First-principles data

At the DFT-r2SCAN level, hexagonal TiNiAs (P63/mmc, hexagonal) (remark: doubtful: it relaxed to a cell whose proportions differ from the given one's by over 8%; without LO-TO splitting) shows a top zone-centre optical mode of 349 cm-1.
According to r2SCAN+U, rhodochrosite (manganous carbonate) (R-3c, rhombohedral) (remark: without LO-TO splitting) has a top zone-centre optical mode of 1425 cm-1. Measurements on it find a highest zone-centre phonon of 1419 cm⁻¹ (rhodochrosite (calcite type), 300 K, Raman spectroscopy).
According to AM05, rhombohedral TaS (tantalum monosulfide) (R-3m, rhombohedral) (remark: without LO-TO splitting) has a top zone-centre optical mode of 179 cm-1.
At the BEEF-vdW level, hexagonal HfZrSi (P63/mmc, hexagonal) (remark: without LO-TO splitting) shows a top zone-centre optical mode of 314 cm-1.
At the DFT-PBEsol level, orthorhombic MoCu3 (Pmmm, orthorhombic) (remark: without LO-TO splitting) shows a top zone-centre optical mode of 250 cm-1.
At the DFT-r2SCAN level, hexagonal TaRu3 (P63/mmc, hexagonal) (remark: without LO-TO splitting) shows a top zone-centre optical mode of 232 cm-1.
At the r2SCAN+D3 level, monoclinic GaTe (C2/m) (remark: without LO-TO splitting) shows a top zone-centre optical mode of 286 cm-1. When GaTe (C2/m) is measured, the highest zone-centre phonon is 280 cm⁻¹ (monoclinic layered, 300 K, Raman spectroscopy).
At the DFT-PBEsol level, monoclinic Rb2AsGeH (P21/m, monoclinic) (remark: without LO-TO splitting) shows a top zone-centre optical mode of 1545 cm-1.
At the DFT-HSE06 level, Ag2Zn (I4/mmm) (+2.4% biaxial strain in the (100) plane) (remark: without LO-TO splitting) shows a top zone-centre optical mode of 155 cm-1.
According to DFT-PBEsol, monoclinic Ba(O2)3 (C2/c, monoclinic) (remark: has imaginary modes; without LO-TO splitting) has a top zone-centre optical mode of 1365 cm-1.
According to WC, rhombohedral CrAlF6 (R-3, rhombohedral) (remark: without LO-TO splitting) has a top zone-centre optical mode of 667 cm-1.
According to DFT-PBEsol, trigonal CsKCd2P2 (P-3m1, trigonal) (remark: without LO-TO splitting) has a top zone-centre optical mode of 275 cm-1.